We ran HISS on a (110) slab of intermetallic Ti₂MoMn₃ (about 8 Å thick, with Re for the outermost Mn) and found that its mean density of states in a window of roughly ±0.2 eV centred on E_F is 0.495 states/eV per atom. When La₃P₂Se (P3̄m1, No. 164) is calculated with r²SCAN+rVV10, the ħω_p is 3.33 eV, the root-mean-square Fermi velocity is 6.68 ×10⁵ m/s, the λ × ρ_0 is 30.2 ×10⁻¹⁶ Ω m², the min. plasma freq. is 2.47 eV, the largest principal plasma frequency is 3.69 eV and the product of bulk resistivity and mean free path (ρ_0λ) along the optimal axis is 25.0 ×10⁻¹⁶ Ω m². We ran DFT (r2SCAN) on Li2SiS3 (Cmc21) (at 4 GPa) and found that its a-axis lattice constant is 11.29 angstrom, its lattice constant b is 6.553 angstrom, its lattice constant c is 5.837 angstrom, its ρ is 2.125 g/cm³, its mean nearest-neighbor separation is 2.169 angstrom and its shortest center-to-vertex distance in the Li coordination polyhedron is 2.337 angstrom. In the lab, Li2SiS3 (Cmc21) shows a = 11.664, b = 6.735, c = 5.926 Å (300 K, powder X-ray diffraction, on the paper's own axes). In the lab, Li2SiS3 (equilibrium orthorhombic, Cmc21) at ambient pressure shows a density of 1.97 g/cm³ (calculated from lattice parameters). We ran DFT (r2SCAN) on intermetallic CoIr₃Ga₄ (Im3̄m, No. 229) and found that its ρ is 14.08 g/cm³, its formation energy with respect to competing phases is 57 meV per atom, its E_coh per atom is 5.05 eV atom⁻¹ and its total DOS at the Fermi energy is 0.25 per eV per atom. We ran r²SCAN+U on NiRhTeO₆ (P4₂nm, No. 102) and found that its magnetic moment per atom is 0.3 μB per atom. When C₁₃H₉BCl₃N (P1̄, No. 2) is calculated with r²SCAN+rVV10, the K_0 is 13 GPa. When the magnesium aluminum sulfide Mg₁₆Al₁₂S (R3m, No. 160) is calculated with DFT (r2SCAN), the average Bader charge of Mg is 1.40 e, the average Bader charge of Al is -1.73 e and the average Bader charge of S is -1.57 e. When Tb₂Te₄O₁₁ (C2/c, No. 15) is calculated with DFT (r2SCAN) (remark: 4f levels left out), the hull distance is 0.0 meV per atom, the ρ is 6.71 g/cm³ and the formation energy with SOC is -1.991 eV atom⁻¹.